Calculated properties

YHSe (P-6m2, #187), start: r²SCAN / G0W0@r²SCAN / smallest vertical quasi-particle gap at the G₀W₀ level with an r²SCAN reference 3.25 eV / smallest vertical gap minus band gap by single-shot GW on r2SCAN orbitals 0.51 eV
potassium chromium disulfide (11-20) (P-3m1, #164), 3.6 Å slab / PBEsol / surface energy γ 0.46 J/m²
Zr5Ni4Al (P4/m), V substituting for Zr (4-fold site), 1 in 15 / SevenNet-l3i5 (machine-learned potential) / ΔE_sub 0.72 eV
Hf2ZrC3 (P-3m1, #164) / r2SCAN / minimum Hf–C interatomic distance 2.32 Å / minimum Zr–C interatomic distance 2.35 Å
ZnGa4Al (C2/c) / r2SCAN / unscreened Drude plasma frequency ħω_p 7.89 eV / smallest principal value of unscreened ħω_p 6.89 eV / lowest plasmon energy 13.83 eV / plasmonic quality factor −ε1/ε2 at 633 nm 1.7 / solar absorptivity of the opaque material 12 % / light transmittance τv of a 10 nm layer 9 %
Sr2MnTaO6 (C2/m) / r²SCAN+U / principal component of the electric field gradient at the strontium site -2.50 ×10²¹ V/m² / strontium electric field gradient (EFG) asymmetry parameter 0.94 / unsigned quadrupole coupling constant (QCC) of Sr 18.5 MHz / highest ν_NQR(Sr) 2.85 MHz / principal component of the electric field gradient at the manganese site -3.82 ×10²¹ V/m² / manganese electric field gradient (EFG) asymmetry parameter 0.16
SrCu2O4 (I41/a, #88), free holes / r²SCAN with spin–orbit coupling (remark: The undoped crystal's own electrons and holes change the coefficient by 10 μV/K or more up to 10¹⁸ per cm³ at 600 K and up to 10¹⁹ at 900 K, and the second set's often at heavier doping and lower temperature too. Those values, of which some even have their sign reversed, hang on the gap, and on giving electrons and holes the same relaxation time. r2SCAN usually makes a gap too narrow. HSE06 gives these bands a gap of 2.30 eV; The holes are so heavy that they may hop rather than move in bands, which the calculation assumes) / Seebeck coefficient α for a doping density of 1e+18/cm³ at 900 K -88 uV/K / Seebeck coefficient α for a doping density of 1e+19/cm³ at 900 K 331 uV/K / Seebeck coefficient α for a doping density of 1e+20/cm³ at 900 K 510 uV/K / Seebeck coefficient α for a doping density of 1e+21/cm³ at 900 K 320 uV/K
YCoGa (Pnma, #62), compare: mixture / LDA / V0 (LDA) 16.48 Å3/atom / LDA formation energy -0.568 eV atom⁻¹ / LDA max. site moment 0.00 Bohr magnetons
BiZnFeO5 (P21/c, #14) / r²SCAN+U / single-crystal elastic constant C11 143 GPa / single-crystal elastic constant C12 67.0 GPa / single-crystal elastic constant C13 75.5 GPa / single-crystal elastic constant C22 205 GPa / single-crystal elastic constant C23 93.4 GPa / single-crystal elastic constant C33 157 GPa
monoclinic hafnia, Sn–Al defect pair (Sn_{Hf}–Al_{Hf}) / HSE06 / metastable (-1/-2) thermodynamic transition level above the valence band edge 4.69 eV / metastable (-1/-2) thermodynamic transition level below the conduction band edge 1.00 eV / metastable (-2/-3) thermodynamic transition level above the valence band edge 4.24 eV / metastable (-2/-3) thermodynamic transition level below the conduction band edge 1.44 eV
melt-quenched amorphous Ge0.4Zr0.4Hf0.2O2 / r²SCAN+rVV10 (remark: a learned potential made the glass) / density 5.738 g/cc / elastic modulus (E) 113.678 GPa / avg. CN of cations 5.574 / bond length averaged over all bonds 2.019 Å / per-atom formation energy -2.896 eV atom⁻¹
Nb5RuIr4 (P4/mmm, #123) / r2SCAN / ρλ figure of merit along the worst transport axis 10.4 ×10⁻¹⁶ Ω m²
Fe4NiRh3 (I4/mmm, #139) / r²SCAN with spin–orbit coupling / spin magnetisation 1.87 T
K3Tb3ThSe8 (R-3m, #166) / r²SCAN+rVV10 / minimum Tb–Se interatomic distance 2.88 Å / minimum Th–Se interatomic distance 2.91 Å / minimum K–Se interatomic distance 3.29 Å
zircon-type ScAsO4 (I41/amd) / HSE06 / HSE06 conduction-band complexity factor 1 / me* (HSE06, lightest direction) 0.51 m_e / largest principal electron effective mass (HSE06) 0.59 m_e / min[E_CB2(k) − E_CB1(k)] for k near the CBM (HSE06) 1.12 eV / assured Fermi surface complexity factor for electrons from HSE06 1 / assured HSE06 electron DOS effective mass 0.54 m_e
Mg3Al2O6 (R3m, #160) / PBEsol / calculated band-gap energy 3.57 eV
RbScS2 (R-3m, #166) / r2SCAN / energy above the convex hull 0.0 meV atom⁻¹ / cohesion energy 4.67 eV atom⁻¹ / density 3.32 g/cc
CuAl2-type iron digermanide, under an applied pressure of 3 GPa / PBEsol+DMFT / calculated band-gap energy 0.00 eV; vs lab value: FeGe2 (I4/mcm) at ambient pressure: band gap 0 eV (metallic, no gap)
1T-TiSeS (P3m1) / r²SCAN+rVV10 / interband absorption edge 0.32 eV / plasmonic quality factor −ε1/ε2 at 633 nm 0.23 / solar absorptivity of the opaque material 58 % / light transmittance τv of a 10 nm layer 49 % / spectral width of the indefinite-permittivity range 0.00 eV / mean ε2 over 800–2500 nm (interband only, no Drude term) 13
MoTeS/palladium disulfide vdW heterojunction / r²SCAN+rVV10 with HSE06 band edges (remark: this method failed a lab check: barrier for holes) / valence-band offset (PdS2 minus MoTeS) -0.033 eV
Li5Ni7O12 (C2, #5) / HSE06 / calculated min. direct gap 1.92 eV
CsZr6CI14 (Cmce, #64) / r²SCAN+rVV10 / energy above the convex hull 0.0 meV atom⁻¹ / cohesion energy 4.15 eV atom⁻¹ / density 5.55 g/cc / energy of formation including the spin-orbit interaction -1.197 eV atom⁻¹
Ba2GaSb2 (C2/m, #12) / r²SCAN+rVV10 / g(EF) 0.62 per eV per atom
C26H34I2N6Ni (P-1, #2) / r²SCAN+rVV10 shifted to the HSE06 gap / refractive index n (λ → ∞) 1.76 / electronic dielectric constant 3.10 / index of refraction n for 589 nm light 1.80 / Δn(λ → ∞) 0.184 / birefringence at 589 nm 0.205 / Abbe number (νd) 25